Experimentally, unstrained RbCo2Se2 (I4/mmm) has an ordered moment of 0.59 μB (single crystal, for Co, SQUID-VSM magnetisation). RbCo2Se2 [I4/mmm] (on the lattice of CsCo2Se2) was studied in r2SCAN meta-GGA, where its density of states within about 0.2 eV of the Fermi level equals 0.520 states/eV per atom, its spin polarisation near the Fermi level equals -76.25 % and its largest spin moment on one atom equals 2.251 μB.
Within r2SCAN meta-GGA, tetragonal RbNa2NbO4 [I-42m, No. 121] is found to have an electron density of states mass of 0.67 m_e, an effective density of conduction states at 300 K of 1.4e+19 per cm³, a distance to the next conduction band of 1.43 eV, a hole mass of 8.0 m_e, a hole density of states mass of 20 m_e and an effective density of valence states at 300 K of 2.2e+21 per cm³.
Within SevenNet-l3i5 (machine-learned potential), tetragonal VCr7 [I4/mmm, No. 139] is found to have a bulk modulus of 246 GPa.
tetragonal CrAgAl2 [P4mm, No. 99] was studied in r2SCAN meta-GGA, where its density equals 5.74 g/cm³, its energy above competing phases equals 52 meV/atom, its cohesive energy equals 3.50 eV/atom and its states at Fermi level equals 0.30 per eV per atom.
Within r2SCAN meta-GGA, Ce16Cu2Zr3O40 [P-4] is found to have a density of 6.94 g/cm³, an energy above competing phases of 51 meV/atom and a cohesive energy of 6.79 eV/atom.
Within r²SCAN+U, rhombohedral K4Ce3VO8 [R-3m, No. 166] is found to have a site moments (Ce) of 0.65 μB and a site moments (V) of 2.35 μB.
tetragonal LuAgS2 [I41/amd, No. 141] was studied in r2SCAN meta-GGA, where its nearest neighbours (Lu–S) equals 2.67 Å and its nearest neighbours (Ag–S) equals 2.69 Å.
triclinic MgV2O2F6 [P1, No. 1] was studied in r²SCAN+U, where its bulk over shear modulus equals 1.34, its longitudinal sound speed equals 4.93 km/s, its transverse sound speed equals 3.02 km/s, its mean sound speed equals 3.33 km/s, its Debye temperature equals 416 K and its minimum lattice thermal conductivity equals 1.1 W/(m K).
rhombohedral Fe6PbSi [R-3m, No. 166] was studied in BEEF-vdW, where its computed band gap equals 0.00 eV.
Within r2SCAN meta-GGA, Ca6As2ON [P4/mmm] is found to have an interband ε2 (0.5 eV) of 18, an interband ε2 (0.75 eV) of 5.6, an interband ε2 (1 eV) of 4.6, an interband ε2 (1.25 eV) of 3.5, an interband ε2 (1.5 eV) of 1.7 and an interband ε2 (2 eV) of 0.24.
Within r2SCAN meta-GGA, monoclinic La4Pd2Au5 [P2/m, No. 10] is found to have an electrons per atom (filled shells, La 5d) of 2.1, a band centre from the Fermi level (filled shells, La 5d) of -2.79 eV, an electrons per atom (filled shells, La 4f) of 0.2, a band centre from the Fermi level (filled shells, La 4f) of -2.64 eV, an electrons per atom (filled shells, Pd 4d) of 9.3 and a band centre from the Fermi level (filled shells, Pd 4d) of -3.24 eV.
Within DFT (PBEsol), rhombohedral PbIn2SnO6 [R-3, No. 148] (at 1.5 gigapascals) is found to have a mean electron effective mass of 0.28 electron masses.
monoclinic Li2Ba2US5 [C2/m, No. 12] was studied in r2SCAN meta-GGA, where its rms displacement at 298 K (U, a) equals 0.091 Å, its rms displacement at 298 K (U, b) equals 0.075 Å, its rms displacement at 298 K (U, c) equals 0.089 Å, its rms displacement at 298 K (S, a) equals 0.106 Å, its rms displacement at 298 K (S, b) equals 0.097 Å and its rms displacement at 298 K (S, c) equals 0.106 Å.
Within r2SCAN meta-GGA, orthorhombic SrPdGe2 [Cmcm, No. 63] is found to have a volume of 21.7 Å³ per atom.
Within r²SCAN+U+rVV10, rhombohedral K4MnBr6 [R-3c, No. 167] is found to have a rms displacement along one axis at 0 K (K) of 0.069 Å, a rms displacement along one axis at 0 K (Mn) of 0.053 Å and a rms displacement along one axis at 0 K (Br) of 0.054 Å.
Within r2SCAN meta-GGA, hexagonal Zr4Ta3 [P6/mmm, No. 191] (remark: metallic, and in good metals electrons carry most of the heat) is found to have a bulk over shear modulus of 4.88, a longitudinal sound speed of 4.00 km/s, a transverse sound speed of 1.61 km/s, a mean sound speed of 1.82 km/s, a Debye temperature of 197 K and a minimum lattice thermal conductivity of 0.53 W/(m K).
Sn2CGe [P63mc] (-3.6% biaxial strain in the (10-10) plane, other dimensions held) was studied in DFT (PBEsol), where its lowest optical phonon at the zone centre (negative if imaginary) equals 25.92 cm⁻¹.
monoclinic CaMo2O7 [P21, No. 4] was studied in r2SCAN meta-GGA, where its highest polar longitudinal frequency equals 1009 cm-1.
Within r²SCAN+rVV10, triclinic AuSnF6 (0 1 0) [P-1, No. 2] (terminated by F over F and F, from the bulk band edges) is found to have a surface electron affinity of 7.05 eV.
Holes in rock salt rubidium fluoride was studied in HSE06 + SOC, where its Seebeck coefficient at 300 K (doping 1e+18 per cm³) equals 883 μV/K, its Seebeck coefficient at 300 K (doping 1e+19 per cm³) equals 685 μV/K, its Seebeck coefficient at 300 K (doping 1e+20 per cm³) equals 487 μV/K and its Seebeck coefficient at 300 K (doping 1e+21 per cm³) equals 295 μV/K.
Within r²SCAN+rVV10, trigonal KSrLaBr6 [P-31c, No. 163] is found to have a distance to the next valence band of 0.00 eV.
gamma′-TaCo3 was studied in r2SCAN meta-GGA, where its highest phonon frequency equals 278 cm-1, its mean phonon frequency equals 192 cm-1, its Debye temperature of the mean phonon frequency equals 369 K, its widest phonon gap equals 0 cm-1, its zero point energy equals 35.8 meV/atom and its isochoric specific heat at 298 K equals 0.258 J/(g K).
C4H12N10O8 [P-1] was studied in r²SCAN+rVV10, where its electron mass (at 20° from the normal to the ac plane) equals 3.0 m_e and its electron mass (at 7° from a) equals 12 m_e.
Within r²SCAN+rVV10, MoO2(100) (P42/mnm) on ZrAl3(001) (I4/mmm) is found to have a work of separation of 2.37 J/m², a shortest distance across of 1.76 Å and a contact potential of 1.96 eV.
Within r2SCAN meta-GGA, V_Y⁰ (site 1 of 2) in tetragonal Y3TaPt12 [P4/mmm, No. 123] (32 atoms per supercell) is found to have a mean outward shift of the defect site's first shell of neighbours of -0.094 Å and a largest shift of a host atom of 0.161 Å.
monoclinic Zn(O2)F2 [P2/c, No. 13] was studied in r²SCAN+rVV10, where its energy above hull equals 60 meV/atom, its cohesive energy equals 3.37 eV/atom and its density equals 3.36 g/cm³.
Within r²SCAN+rVV10 shifted to the HSE06 gap, C14H11F2N3S [P-1] is found to have a refractive index at 589 nm (at 9° from a) of 1.67, a refractive index at 589 nm (at 40° from b) of 1.85 and a refractive index at 589 nm (at 24° from c) of 1.99.
Within DFT (PBEsol), Al substituting for Ga in Y2PdGa [P4/mmm] (1 in 8) is found to have a density of states within about 0.4 eV of the Fermi level of 0.597 states/eV per atom.
orthorhombic SrLa2ThN4 [Fmm2, No. 42] was studied in r2SCAN meta-GGA, where its mean electron effective mass equals 0.95 electron masses.
Within r²SCAN+U, Li2MnSiO4 [Pnma] is found to have a field gradient Vzz (Li) of 0.069 ×10²¹ V/m², a field gradient's asymmetry (Li) of 0.71, a quadrupole coupling size (Li) of 0.066 MHz, a highest NQR line (Li) of 0.036 MHz, a field gradient Vzz (Mn) of -3.75 ×10²¹ V/m² and a field gradient's asymmetry (Mn) of 0.57.
Within r²SCAN+U, UMoO4 [Cmmm] is found to have a volume of 13.5 Å³ per atom.
monoclinic CsRbSiTe3 [C2/m, No. 12] was studied in r²SCAN+rVV10, where its hole mass (along b) equals 1.1 m_e, its hole mass (normal to the ab plane) equals 1.4 m_e and its hole mass (along a) equals 3.7 m_e.